1. tetragonal Ca2Ni4GaP3 (space group P-4m2, no. 115): r2SCAN meta-GGA bare intraband plasma frequency ħω_p 4.61 eV, minimum principal-axis bare plasma energy ħω_p,min 4.25 eV, energy of the lowest-lying plasmon 17.09 eV, Q_LSP (−ε′/ε″) at 633 nm 0.34, total solar absorptance of an opaque surface 42 %, T_lum (film thickness 10 nm) 41 %
2. tetragonal Ti3In2Al (space group P4/mmm, no. 123): r2SCAN meta-GGA average atomic basin volume of titanium from Bader analysis 13.7 Å³, average atomic basin volume of indium from Bader analysis 24.0 Å³, average atomic basin volume of aluminum from Bader analysis 19.5 Å³
3. monoclinic K2ThSeS2 (space group C2/m, no. 12), for T = 600 K: r²SCAN+rVV10 cubic anharmonic force as a percentage of the harmonic force at classical thermal displacements 29, percentage contribution of four-phonon processes to the scattering of heat-carrying phonons 21, percent of lattice heat conduction due to interband phonon tunneling 23
4. rhombohedral ordered In0.75Ga0.25P0.75Sb0.25 (space group R3m, no. 160), uniaxial strain ε = +3% along [1-100]: r2SCAN meta-GGA strain energy Es 6.808 meV/atom, uniaxial stress (+ tensile, − compressive) 2.762 GPa
5. Na3Ca3GaP4 (space group P63mc), at 600 K: r2SCAN meta-GGA lattice heat conductivity 1.1 W/m·K, phonon thermal conductivity of the isotopically pure crystal 1.1 W/m·K, κ_lat (grain size 100 nm) 0.97 W/m·K, phononic thermal diffusivity 0.63 mm²/s, ρc_v 1.76 MJ/(m³ K), heat-capacity-weighted anharmonic phonon linewidth as a percentage of frequency 6.8
6. cubic ordered Cd0.75Zn0.25S (space group P-43m, no. 215): r2SCAN meta-GGA (remark: signs depend on the cell's orientation) 41 component of the linear electro-optic tensor r -2.96 pm/V
7. L12-ordered CoPt3: LAK local spin moment on Co 2.37 μB, local spin moment on Pt 0.50 μB [experiment: ordered moment 1.64 μB (L1_2 ordered, for Co, bulk, chemically ordered, polarized neutron scattering), ordered moment 0.26 μB (for Pt, polarized neutron diffraction)]
8. tetragonal KCoO2 (space group P4/nmm, no. 129): r²SCAN+U maximum integrated spin magnetization within an atomic sphere 2.68 μB
9. monoclinic NaCd2MnBr8 (space group P2/m, no. 10): r²SCAN+U+rVV10 effective mass of electrons 16.00 mₑ
10. La3Ru2Zn4 (space group C2/m): PET-OMat-S (machine-learned potential) (remark: without LO-TO splitting) highest-frequency Γ mode without LO–TO splitting 190 1/cm
11. orthorhombic rubidium tetrafluoroborate (space group Pnma, no. 62): r2SCAN meta-GGA electron effective mass mn* (density of states) 0.57 mₑ, conduction-band effective DOS at 300 K 1.1e+19 cm⁻³, energy difference between the first and second conduction bands 1.60 eV, hole density-of-states effective mass 42 mₑ, effective density of states in the valence band at 300 K 6.8e+21 cm⁻³, valence-band separation Ev1 − Ev2 0.00 eV
12. tetragonal magnesium molybdate (space group I41/amd, no. 141): HSE06 hybrid DFT theoretical smallest valence-to-conduction band separation at the same k-point 5.18 eV, theoretical Eg (with SOC) 5.18 eV [experiment: MgMoO4 (C2/m): optical gap 4.97 eV (the energy at which the edge's Urbach tails converge, from 100 to 500 K, by optical absorption, on a single crystal)]
13. monoclinic ordered Hf0.75Zr0.25O2 (space group C2/m, no. 12), neutral O-site vacancy (VO) (site 3 of 3), cell size N_atoms = 36: r2SCAN meta-GGA theoretical max. energy gap near EF 2.732 eV, theoretical E_LUMO − E_HOMO 1.306 eV
14. orthorhombic ScCuSnS3 (space group Cmc21, no. 36), neutral Sn-site vacancy (VSn), 36-atom simulation cell, with respect to the elemental phases: r²SCAN+D3(BJ)-ATM+SOC (remark: doubtful: it includes the strain energy of another functional's geometry) formation energy 1.21 eV
15. trigonal BaGeWO6 (space group P-31c, no. 163): r2SCAN meta-GGA E_form -2.44 eV per atom
16. Ru2MnAl (space group Fm-3m): r²SCAN+SOC magneto-crystalline anisotropy energy density K_MCA -0.49 MJ/m³, E_MCA -0.16 meV per magnetic atom
17. triclinic ordered GeSe0.25S0.75 (space group P-1, no. 2), gap: HSE06, wavelength: 589, thickness: 500: an independent-particle absorption spectrum (r²SCAN+rVV10, shifted to HSE06's gap) theoretical offset of the absorption edge above Eg 0.44 eV, refractive index at a wavelength of 589 nm 3.98, optical anisotropy Δn (589 nm) 0.159
18. hexagonal SrTa4O11 (space group P6322, no. 182): r2SCAN meta-GGA mass-specific heat capacity at 300 K 0.307 kJ/(kg K)
19. IrP3O9 (space group P-1), holes: r²SCAN+SOC (remark: The holes are so heavy that they may hop rather than move in bands, which the calculation assumes) thermopower at 600 K for a doping level of 1e+18 cm⁻³ 769 uV/K, thermopower at 600 K for a doping level of 1e+19 cm⁻³ 570 uV/K, thermopower at 600 K for a doping level of 1e+20 cm⁻³ 371 uV/K, thermopower at 600 K for a doping level of 1e+21 cm⁻³ 168 uV/K
20. monoclinic K3Mn2O8 (space group C2/m, no. 12): r²SCAN+U ρλ along the worst axis 318 ×10⁻¹⁶ Ω m², spin polarization of the current 100 %
21. La8CoIn2 (space group C2/m): r2SCAN meta-GGA average atomic basin volume of lanthanum from Bader analysis 29.6 Å³, average atomic basin volume of cobalt from Bader analysis 25.7 Å³, average atomic basin volume of indium from Bader analysis 40.3 Å³
22. rhombohedral NiTi3S6 (space group R-3, no. 148), neutral Ni-site vacancy (VNi), Ni-rich growth conditions: r2SCAN meta-GGA defect formation energy (no ionic relaxation) 0.59 eV, variation of the total magnetic moment -0.2 μB
23. Cu2ZnSiSe2S2 (space group C2): r2SCAN meta-GGA longitudinal piezoelectric e constant maximised over direction 0.06 C m⁻², max. longitudinal piezo coefficient d 0.7 pC/N, maximum shear piezoelectric charge constant 1.6 pC/N, magnitude of the hydrostatic piezoelectric coefficient dh 0.2 pC/N, largest longitudinal open-circuit electric field per unit uniaxial stress 8.1 mV m/N, (k_t²)_max 0.0 %
24. orthorhombic LiTi2N3 (space group Immm, no. 71): r²SCAN shifted to the HSE06 gap index of refraction for a-polarized light (589 nm) 4.70, nb(589 nm) 4.02, refractive index for 589 nm light polarised parallel to the c-axis 3.99